formula  symmetry  system  method  result  experiment
S3SnSr  Pnma  temperature: 300  self-consistent phonons (a learned potential corrected by r2SCAN+rVV10, on DFT's structure as the potential relaxed it when warm)  vibrational entropy at 300 K by SCPH in a potential corrected to r2SCAN 157.5 J/(mol K); temperature from which it is stable by SCPH in a potential corrected to r2SCAN 0.0 K  -
BiBrH2Na6  Fm-3m  temperature: 300  self-consistent phonons (a learned potential corrected by r2SCAN+rVV10, on DFT's structure as the potential relaxed it when warm)  vibrational entropy at 300 K by SCPH in a potential corrected to r2SCAN 342 J/(mol K); temperature from which it is stable by SCPH in a potential corrected to r2SCAN 0.0 K; anharmonicity σ, without zero-point motion, at 300 K by SCPH in a potential corrected to r2SCAN 0.35  -
K35F39  P2/m  temperature: 300  self-consistent phonons (a learned potential corrected by r2SCAN+rVV10, on DFT's structure as the potential relaxed it when warm)  vibrational entropy at 300 K by SCPH in a potential corrected to r2SCAN 2405 J/(mol K); anharmonicity σ, without zero-point motion, at 300 K by SCPH in a potential corrected to r2SCAN 0.66  -
rock-salt silver bromide (AgBr)  Fm-3m  temperature: 300  self-consistent phonons (a learned potential corrected by r2SCAN+rVV10, on DFT's structure as the potential relaxed it when warm)  vibrational entropy at 300 K by SCPH in a potential corrected to r2SCAN 102.4 J/(mol K); temperature from which it is stable by SCPH in a potential corrected to r2SCAN 0.0 K  standard entropy 107.1 J/(mol K) (298.15 K, evaluated compilation)
Cs2Te2  Pbam  temperature: 300  self-consistent phonons (a learned potential corrected by r2SCAN+rVV10, on DFT's structure as the potential relaxed it when warm)  vibrational entropy at 300 K by SCPH in a potential corrected to r2SCAN 222.8 J/(mol K); temperature from which it is stable by SCPH in a potential corrected to r2SCAN 0.0 K; anharmonicity σ, without zero-point motion, at 300 K by SCPH in a potential corrected to r2SCAN 0.27  -
cesium dititanate (Cs2Ti2O5)  C2/m  temperature: 300  self-consistent phonons (a learned potential corrected by r2SCAN, on DFT's structure as the potential relaxed it when warm)  vibrational entropy at 300 K by SCPH in a potential corrected to r2SCAN 233.1 J/(mol K); temperature from which it is stable by SCPH in a potential corrected to r2SCAN 0.0 K  -
scandium(III) telluride (Sc2Te3)  R-3c  temperature: 300  self-consistent phonons (a learned potential corrected by r2SCAN, on DFT's structure as the potential relaxed it when warm)  vibrational entropy at 300 K by SCPH in a potential corrected to r2SCAN 201.5 J/(mol K); temperature from which it is stable by SCPH in a potential corrected to r2SCAN 0.0 K  -
ordered Sn0.2Si0.8  Pnma  temperature: 300  self-consistent phonons (a learned potential corrected by r2SCAN+rVV10, on DFT's structure as the potential relaxed it when warm)  vibrational entropy at 300 K by SCPH in a potential corrected to r2SCAN 23.6 J/(mol K); temperature from which it is stable by SCPH in a potential corrected to r2SCAN 0.0 K  -